Calculated properties

NbAlC in P4/nmm | SevenNet-0 (machine-learned potential) | lowest zone-centre optic mode frequency (negative when imaginary) 109.9 cm-1
SrKCO3F in P-6m2, uniaxially strained by +1.5% along [0001], zero transverse strain | r²SCAN | lowest zone-centre optic mode frequency (negative when imaginary) 72.51 cm-1 | mean high-frequency relative permittivity 2.235 | zero-frequency electronic refractive index (directional average) 1.495 | birefringence (ne − no) -0.109 [experiment: unstrained SrKCO3F (P-6m2): size of the birefringence 0.1049 (at 1064 nm, refractive indices measured at five wavelengths)]
Lu in P63/mmc, (0001) plane strained biaxially by +1% | MACE-MPA-0 (machine-learned potential) | lowest zone-centre optic mode frequency (negative when imaginary) 53.21 cm-1
B2NP in Amm2 | GFN1-xTB (tight binding) | lowest zone-centre optic mode frequency (negative when imaginary) 349.4 cm-1
CdTi2 in I4/mmm, (001) plane strained biaxially by +0.8% | PBEsol | lowest zone-centre optic mode frequency (negative when imaginary) 109.3 cm-1 | phonon-limited in-plane resistivity ρab at 300 K 40.32 μΩ·cm | c-axis electron-phonon resistivity at 300 K 39.32 μΩ·cm | electron-phonon interaction constant lambda 0.450 | electron mean free path at 300 K 6.186 nm
AlRuNi in P3m1, constrained to the NiCuAl lattice | PBEsol | lowest zone-centre optic mode frequency (negative when imaginary) 129.5 cm-1
rhombohedral GeTe | PBEsol | lowest zone-centre optic mode frequency (negative when imaginary) 77.44 cm-1
CaF2-type CoSi2, under an applied pressure of 10 GPa | MACE-MPA-0 (machine-learned potential) | lowest zone-centre optic mode frequency (negative when imaginary) 341.4 cm-1
ordered CuIn0.5Al0.5O2 in R-3m | PBEsol | lowest zone-centre optic mode frequency (negative when imaginary) 48.59 cm-1
6H-SiC in P63mc, uniaxial strain ∥ [0001]: -0.8% | PBEsol | lowest zone-centre optic mode frequency (negative when imaginary) 140.0 cm-1 | average lattice thermal conductivity at 300 K 369.4 W/(m·K) | κ_lat ⊥ c at 300 K 422.5 W/(m·K) | c-axis lattice thermal conductivity at 300 K 263.2 W/(m·K) | average lattice thermal conductivity of the isotopically pure crystal at 300 K 417.5 W/(m·K) [experiment: unstrained SiC (6H, P63mc): thermal conductivity 4.9 W/(cm K) (300 K), thermal conductivity 4.9 W/(cm K), or 490 W/(m K) (in the basal plane, 298 K), thermal conductivity 273 W/(m K) (single crystal, along c, 300 K, semi-insulating)]
ZnLiP in F-43m | PBEsol | lowest zone-centre optic mode frequency (negative when imaginary) 236.9 cm-1 | average lattice thermal conductivity at 300 K 10.27 W/(m·K) | average lattice thermal conductivity of the isotopically pure crystal at 300 K 10.49 W/(m·K)
hexagonal HfB2, under an applied pressure of 5 GPa | r²SCAN | lowest zone-centre optic mode frequency (negative when imaginary) 458.6 cm-1 | phonon-limited in-plane resistivity ρab at 300 K 4.366 μΩ·cm | c-axis electron-phonon resistivity at 300 K 5.290 μΩ·cm | electron-phonon interaction constant lambda 0.130 | electron mean free path at 300 K 49.02 nm [experiment: HfB2 (P6/mmm) at ambient pressure: resistivity 10 μΩ cm; HfB2 (hexagonal, P6/mmm) at ambient pressure: resistivity 9 μΩ cm]
TiNb3 in P4/mmm | r²SCAN | lowest zone-centre optic mode frequency (negative when imaginary) 97.04 cm-1
double perovskite WMgBa2O6, under an applied pressure of 5 GPa | PBEsol | lowest zone-centre optic mode frequency (negative when imaginary) 127.5 cm-1 | average lattice thermal conductivity at 300 K 7.866 W/(m·K) | average lattice thermal conductivity of the isotopically pure crystal at 300 K 7.982 W/(m·K)
CdZnSe2 in P-4m2 | PET-MAD-S 1.6 (machine-learned potential) | lowest zone-centre optic mode frequency (negative when imaginary) 55.61 cm-1
Mo2W in I4/mmm | PBEsol | lowest zone-centre optic mode frequency (negative when imaginary) 161.8 cm-1 | phonon-limited in-plane resistivity ρab at 300 K 5.683 μΩ·cm | c-axis electron-phonon resistivity at 300 K 5.807 μΩ·cm | electron-phonon interaction constant lambda 0.377 | electron mean free path at 300 K 13.32 nm
SnPdAuIn in P3m1 | PBEsol | lowest zone-centre optic mode frequency (negative when imaginary) 83.70 cm-1 | phonon-limited in-plane resistivity ρab at 300 K 9.546 μΩ·cm | c-axis electron-phonon resistivity at 300 K 21.24 μΩ·cm | electron-phonon interaction constant lambda 0.550 | electron mean free path at 300 K 9.082 nm
rorisite (CaFCl) in P4/nmm, at 2 GPa | PBEsol | lowest zone-centre optic mode frequency (negative when imaginary) 152.2 cm-1 | average lattice thermal conductivity at 300 K 4.355 W/(m·K) | κ_lat ⊥ c at 300 K 5.114 W/(m·K) | c-axis lattice thermal conductivity at 300 K 2.836 W/(m·K) | average lattice thermal conductivity of the isotopically pure crystal at 300 K 4.422 W/(m·K)
GaAl3N4 in R-3m | PBEsol | lowest zone-centre optic mode frequency (negative when imaginary) 149.8 cm-1 | average lattice thermal conductivity at 300 K 19.02 W/(m·K) | κ_lat ⊥ c at 300 K 22.83 W/(m·K) | c-axis lattice thermal conductivity at 300 K 11.41 W/(m·K) | average lattice thermal conductivity of the isotopically pure crystal at 300 K 19.13 W/(m·K)
AlLiSi in F-43m, (110) plane strained biaxially by -2% | PBEsol+D3(BJ) | lowest zone-centre optic mode frequency (negative when imaginary) 367.0 cm-1
NaCsS in P4/nmm | PBEsol | lowest zone-centre optic mode frequency (negative when imaginary) 53.41 cm-1 | average lattice thermal conductivity at 300 K 1.343 W/(m·K) | κ_lat ⊥ c at 300 K 1.499 W/(m·K) | c-axis lattice thermal conductivity at 300 K 1.033 W/(m·K) | average lattice thermal conductivity of the isotopically pure crystal at 300 K 1.344 W/(m·K)
AlSc2N3 in P-3m1, (10-10) plane strained biaxially by +1% | PBEsol | lowest zone-centre optic mode frequency (negative when imaginary) 175.6 cm-1 | average lattice thermal conductivity at 300 K 18.71 W/(m·K) | κ_lat ⊥ c at 300 K 19.27 W/(m·K) | c-axis lattice thermal conductivity at 300 K 17.59 W/(m·K) | average lattice thermal conductivity of the isotopically pure crystal at 300 K 18.71 W/(m·K)
NbW2C3 in P-6m2 | r²SCAN | lowest zone-centre optic mode frequency (negative when imaginary) 132.9 cm-1 | phonon-limited in-plane resistivity ρab at 300 K 19.38 μΩ·cm | c-axis electron-phonon resistivity at 300 K 82.08 μΩ·cm | electron-phonon interaction constant lambda 0.392 | electron mean free path at 300 K 6.175 nm
HfTaZr2N4 in P-6m2 | PBEsol | lowest zone-centre optic mode frequency (negative when imaginary) 88.52 cm-1 | phonon-limited in-plane resistivity ρab at 300 K 72.69 μΩ·cm | c-axis electron-phonon resistivity at 300 K 11.62 μΩ·cm | electron-phonon interaction constant lambda 0.448 | electron mean free path at 300 K 5.886 nm